Calculated properties

crystal & symmetry & case & functional & result & measured \\
\hline
Bi2O2(SO3) & P1 & - & DFT-HSE06 & theoretical band gap 3.3 eV & - \\
Ti2Ga2Al & P4/m & - & DFT-r2SCAN & colour CIELAB (L*) 76; colour CIELAB (a*) 1; colour CIELAB (b*) 2; colour CIELAB (C*) 3 & - \\
orthoenstatite-type MgGeO3 & - & (001) in-plane biaxial strain of -2.25% & DFT-PBEsol & volume 11 Å³ per atom & unstrained MgGeO3 (C2/c): volume 10.88 Å³/atom (293 K, diffraction) \\
TaNi4P2 & P42/mnm & neutral Ni vacancy defect, 28-atom simulation cell & DFT-PBEsol & density of states within about 0.4 eV of the Fermi level 0.652 states/eV per atom & - \\
CuTe & F-43m & - & DFT-r2SCAN & density 6.37 g/cm³; energy above competing phases 35 meV/atom; cohesive energy 3.14 eV/atom; states at Fermi level 0.74 per eV per atom & CuTe (Pmmn): cohesive energy 578 kJ/mol, or 3 eV per atom (heats of formation); CuTe (orthorhombic, Pmmn): density 7.09 g/cm³ (298 K) \\
defect chalcopyrite CdAl2Te4 & I-4 & - & r2SCAN with spin–orbit coupling & valence split off energy 0.81 eV; valence spin splitting 0.00 meV; conduction spin splitting 0.00 meV; conduction spin splitting coefficient α 0.23 eV Å & - \\
IrCu2Al4 & Cmmm & - & DFT-r2SCAN & interband ε2 (0.5 eV) 16; interband ε2 (0.75 eV) 13; interband ε2 (1 eV) 13; interband ε2 (1.25 eV) 17; interband ε2 (1.5 eV) 17; interband ε2 (2 eV) 15 & - \\
Na2Li2SrP2 & R-3m & neutral P vacancy, 49-atom cell, from the pure elements & MACE-MPA-0+D3(BJ) (machine-learned potential) & formation energy 3.2 eV & - \\